PBEsol gives Ag_Ir in Ir4Cu (I4/m, No. 87) (6.25% Ag) a DOS within ~0.4 eV of E_F of 0.913 states/eV per atom. HSE06 predicts that W3Te2S4 (P1, No. 1) (remark: doubtful: it includes the strain energy of another functional's geometry) has an E_mix (ref. WS2 and WTe2, both R3m) of 9.434 meV atom⁻¹. PBEsol gives ScIr3Al2 (P4/mmm) a C33 of 275.2 GPa, a C44 of 119.0 GPa, an isotropically averaged Drude plasma energy of 3.566 eV, an in-plane Drude plasma frequency of 3.870 eV, a Drude plasma energy ħω_p along the c axis of 2.860 eV and a product of resistivity and electron mean free path, averaged over directions of 25.67 10⁻¹⁶ Ω m². r2SCAN predicts that Ca3Zn4 (Immm) (remark: metallic, and in good metals electrons carry most of the heat) has a B/G ratio of 2.73, a longitudinal sound velocity of 3.83 km s⁻¹, a sound velocity v_T (shear mode) of 1.90 km s⁻¹, a Debye-averaged speed of sound of 2.13 km s⁻¹, a Debye temperature θ_D of 219 K and a κ_L,min of 0.51 W m⁻¹ K⁻¹. r2SCAN with HSE06 band edges predicts that Br_Se in CuBSe2 (Pna2_1, No. 33) (site 4a at 0.06 0.6 0.66) has a ZPL energy for hole capture by the 0 charge state of 1.36 eV, an E_rel (h⁺ capture at q = 0) of 0.15 eV, a mean phonon energy E_ph for capture of a hole by the 0 charge state of 39 meV, a lower bound on the HR factor for hole capture at charge 0 of 3.8, a classical hole capture barrier from the configuration coordinate diagram (initial charge 0) of 2.49 eV and an E_em (radiative h⁺ capture, initial charge 0) of 1.21 eV. r2SCAN predicts that MnCoAlSi (Pmmm, No. 47) has a nearest-neighbour Co–Al distance of 2.42 Å and a nearest-neighbour Mn–Si distance of 2.42 Å. r2SCAN+U predicts that CsPu(SO4)2 (R-3, No. 148) has a magnitude of the S quadrupole coupling constant of 4.76 MHz and a highest nuclear quadrupole resonance frequency of sulfur of 2.38 MHz. r2SCAN predicts that ordered Cd0.2Zn0.8Se0.8Te0.2 (R3m, No. 160) (-1.6% biaxial strain in the (11-20) plane) has a theoretical band gap of 0.24 eV. r2SCAN gives Ba3SrNi (Pm-3m, No. 221) a mean Bader charge on barium atoms of 0.76 e, a mean Bader charge on strontium atoms of -0.71 e and a mean Bader charge on nickel atoms of -1.56 e. r2SCAN gives zinc-blende beryllium polonide (F-43m, No. 216) (at 600 K) a 50% quantile of the κ_L-weighted phonon frequency distribution of 54 cm⁻¹ and a 90% quantile of the κ_L-weighted phonon frequency distribution of 92 cm⁻¹. r2SCAN+U+rVV10 gives NaAg2MnBr6 (R3) a site-resolved magnetic moment (Mn) of 4.55 μB. r2SCAN+rVV10 with HSE06 band edges gives Ru(10-10) [P6_3/mmc] deposited on AlGaN2(010) [Pmc2_1] [wurtzite (10-10)], coincidence cell 2 (remark: this method failed a lab check: a barrier's change between two metals on one substrate) a Schottky barrier Φ_n of 2.28 eV and a Schottky barrier Φ_p of 2.11 eV. r2SCAN predicts that CsAgAsCl6 (C2, No. 5) (+0.5% uniaxial strain along [001]) has a lowest zone-center optical phonon frequency (negative if imaginary) of 24.13 cm⁻¹. HSE06 gives a slab model of the (010) surface of AcLaS4 (about 8 Å thick (on the ordered crystal's own axes), with Lu for the outermost Ac) a theoretical E_g^dir of 2.235 eV. r2SCAN gives MgHfIrPd (F-43m) an unscreened Drude plasma energy of 5.86 eV, a first (lowest) plasmon energy of 13.61 eV, a plasmonic figure of merit −ε′/ε″ at 633 nm of 0.75, a solar absorptance of an opaque sample of 37 %, a visible light transmission (VLT) through a 10 nm film of 48 % and a mean ε2 over 800–2500 nm (interband only, no Drude term) of 35. r2SCAN+rVV10 gives Te67Sb33 glass (remark: a learned potential made the glass) a Young's modulus of 20.616 GPa, a mean coordination number of 2.607 and a per-atom formation energy of 0.020 eV/atom. r2SCAN+rVV10 gives the Nb3Au(110) [Pm-3n]/CoSn2(101) [I4/mcm] interface a work of separation W_sep of 3.19 J m-2, a minimum interfacial distance of 2.52 Å and a work function of Nb3Au minus that of CoSn2 of -0.28 eV. SCAN+rVV10 gives La_Zr (next to 6 S) in ordered Hf0.6Zr0.4S1.2Se0.8 (P3m1, No. 156) (1 in 6) (remark: doubtful: it includes the strain energy of another functional's geometry) a substitutional energy of 0.90 eV. r2SCAN+rVV10 predicts that Ca2MgSi2O7 (P-421m) has a lattice constant a of 7.796 Å and a c-axis length of 4.963 Å. In experiments on Ca2MgSi2O7 (P-421m), a = 7.86, c = 5.024 Å (diffraction). TM gives La3ZnCdSn2 (Imm2, No. 44) a theoretical band gap of 0.00 eV. r2SCAN predicts that Ni2SeS (Cmm2) has a stiffness coefficient c44 of 20.2 GPa, a stiffness coefficient c55 of 18.7 GPa and a stiffness coefficient c66 of 23.3 GPa. MACE-MPA-0 (machine-learned potential) predicts that Mo_Ta (site 3 of 4) in TaW (P-1, No. 2) (1 in 16) has a substitutional energy of -0.41 eV. HSE06 gives Ni14Mn3Fe6Si7O40 (Cm, No. 8) a theoretical lowest direct bandgap of 1.96 eV. LDA+U+SOC predicts that CoAlNO (Pmc2_1, No. 26) (remark: not the ground state) has a maximum local spin moment of 2.595 μB and a maximum magnitude of the site-projected orbital moment of 0.351 μB.